DFT results

Calculations on amorphous (HfO2)0.83(ZrO2)0.17 with r2SCAN+rVV10 (remark: a learned potential made the glass) yield a mass density of 8.784 g/cm³, a Young's modulus E of 148.581 GPa, a cation coordination number (mean) of 6.510, an avg. bond length of 2.108 Å and a formation energy per atom (E_form) of -3.711 eV/atom.
With rev-vdW-DF2, we obtain for ordered In2Hf0.5Ti0.5Se3 in Pm a ρ of 6.130 g/cm³, an average nearest-neighbor distance ⟨d_NN⟩ of 2.737 Å, a lattice parameter a of 7.972 Å, a unit-cell parameter b of 3.804 Å, a lattice parameter c of 10.45 Å and a conventional unit cell angle β of 97.44 deg.
With r2SCAN+rVV10, we obtain for InSnSiAs in R3m a ρ of 5.06 g/cm³, a decomposition energy (negative if stable) of 106 meV/atom and a cohesive energy (E_coh) of 3.57 eV/atom.
Calculations on amorphous Mo47W20N33 with r2SCAN meta-GGA (remark: a learned potential made the glass) yield a mass density of 11.1 g/cm³.
Calculations on LuCoSn in Pnma with r2SCAN meta-GGA yield a ρ of 9.84 g/cm³, a decomposition energy (negative if stable) of 5 meV/atom, a cohesive energy (E_coh) of 4.55 eV/atom and a total density of states (TDOS) at E_F of 0.57 per eV per atom.
With r2SCAN meta-GGA, we obtain for hexagonal MnPtGa in P63/mmc a ρ of 11.73 g/cm³, a decomposition energy (negative if stable) of -39 meV/atom, a cohesive energy (E_coh) of 4.56 eV/atom and a total density of states (TDOS) at E_F of 0.30 per eV per atom.
Calculations on Sb2GaP3 in Immm with r2SCAN meta-GGA yield a ρ of 5.572 g/cm³, an average nearest-neighbor distance ⟨d_NN⟩ of 2.687 Å, a lattice parameter a of 3.847 Å, a unit-cell parameter b of 5.467 Å, a lattice parameter c of 11.51 Å and a mean Sb-site bond distance (CN = 6) of 2.749 Å.
With r2SCAN+rVV10, we obtain for La3Ni2Sn3 in Cmcm a ρ of 7.46 g/cm³, a decomposition energy (negative if stable) of 20 meV/atom, a cohesive energy (E_coh) of 4.83 eV/atom and a total density of states (TDOS) at E_F of 0.42 per eV per atom.
Calculations on copper nickel oxide (CuNi3O6) in Cmmm with r2SCAN+U yield a ρ of 5.88 g/cm³.
Calculations on magnesium tantalum nitride (Mg4TaN4) in C2/m with r2SCAN meta-GGA yield a ρ of 5.14 g/cm³, a decomposition energy (negative if stable) of 106 meV/atom, a cohesive energy (E_coh) of 4.80 eV/atom and a total density of states (TDOS) at E_F of 0.17 per eV per atom.
Calculations on a-SiAlOxNy (Si:Al = 71:29, O:N = 35:65) with r2SCAN+rVV10 (remark: a learned potential made the glass) yield a mass density of 2.905 g/cm³, a Young's modulus E of 184.234 GPa, a cation coordination number (mean) of 4.060, an avg. bond length of 1.755 Å and a formation energy per atom (E_form) of -1.727 eV/atom.
Calculations on amorphous (TiO2)0.91(SiO2)0.09 with r2SCAN+rVV10 (remark: a learned potential made the glass) yield a mass density of 3.774 g/cm³, a Young's modulus E of 127.363 GPa, a cation coordination number (mean) of 5.500, an avg. bond length of 1.915 Å and a formation energy per atom (E_form) of -3.247 eV/atom.
Calculations on TiGeO4 in Pmma with r2SCAN+U yield a ρ of 4.66 g/cm³ and a decomposition energy (negative if stable) of 53 meV/atom.
With r2SCAN meta-GGA, we obtain for Au3Al8 intermetallic in Cmmm a ρ of 6.83 g/cm³, a decomposition energy (negative if stable) of 74 meV/atom, a cohesive energy (E_coh) of 3.87 eV/atom and a total density of states (TDOS) at E_F of 0.29 per eV per atom.
With r2SCAN meta-GGA, we obtain for Cr4CP3 in C2 a ρ of 5.901 g/cm³, an average nearest-neighbor distance ⟨d_NN⟩ of 2.099 Å, a lattice parameter a of 8.195 Å, a unit-cell parameter b of 7.842 Å, a lattice parameter c of 5.881 Å and a conventional unit cell angle β of 111.2 deg.
Calculations on thallium titanium ruthenium oxide (Tl4TiRu3O14) in R-3m with r2SCAN meta-GGA yield a ρ of 8.63 g/cm³, a cohesive energy (E_coh) of 4.57 eV/atom and a total density of states (TDOS) at E_F of 0.194 per eV per atom.
Calculations on calcium aluminum chromium oxide (Ca2AlCrO5) in Ima2 with r2SCAN meta-GGA yield a ρ of 3.76 g/cm³, a decomposition energy (negative if stable) of 0 meV/atom and a cohesive energy (E_coh) of 5.90 eV/atom.
Calculations on strontium tin carbide (Sr2SnC3) in P21/m with r2SCAN+rVV10 yield a ρ of 4.02 g/cm³, a decomposition energy (negative if stable) of 39 meV/atom, a cohesive energy (E_coh) of 5.43 eV/atom and a total density of states (TDOS) at E_F of 0.19 per eV per atom.
Calculations on Ni4Cu5Al3 intermetallic in P3m1 with r2SCAN meta-GGA yield a ρ of 7.592 g/cm³, an average nearest-neighbor distance ⟨d_NN⟩ of 2.453 Å, a lattice parameter a of 4.024 Å, a lattice parameter c of 9.879 Å and an average first-shell bond length around the Ni site of 2.600 Å.
Calculations on copper germanide (Cu5Ge) in R32 with optB86b-vdW yield a ρ of 8.82 g/cm³, a decomposition energy (negative if stable) of -3 meV/atom and a total density of states (TDOS) at E_F of 0.30 per eV per atom.
With r2SCAN meta-GGA, we obtain for sodium zinc phosphide (NaZnP) in P4/nmm a ρ of 3.572 g/cm³, an average nearest-neighbor distance ⟨d_NN⟩ of 2.639 Å, a lattice parameter a of 4.028 Å, a lattice parameter c of 6.838 Å and a mean Zn-site bond distance (CN = 4) of 2.482 Å. Experiment gives NaZnP (P4/nmm) a = 4.066 Å.
Calculations on lutetium zirconium oxide (Lu2ZrO5) in Cmcm with r2SCAN meta-GGA yield a ρ of 7.19 g/cm³, a decomposition energy (negative if stable) of 40 meV/atom and a cohesive energy (E_coh) of 7.32 eV/atom.
Calculations on V2CuNi5 intermetallic in Cmmm with r2SCAN meta-GGA yield a ρ of 8.638 g/cm³, an average nearest-neighbor distance ⟨d_NN⟩ of 2.496 Å, a lattice parameter a of 4.992 Å, a unit-cell parameter b of 7.069 Å, a lattice parameter c of 5.000 Å and a mean Ni–neighbor distance (12 nearest neighbors) of 2.498 Å.
With r2SCAN+U, we obtain for strontium vanadium oxide (Sr5V3O13) in P-3 (non-spin-polarized) a ρ of 4.15 g/cm³.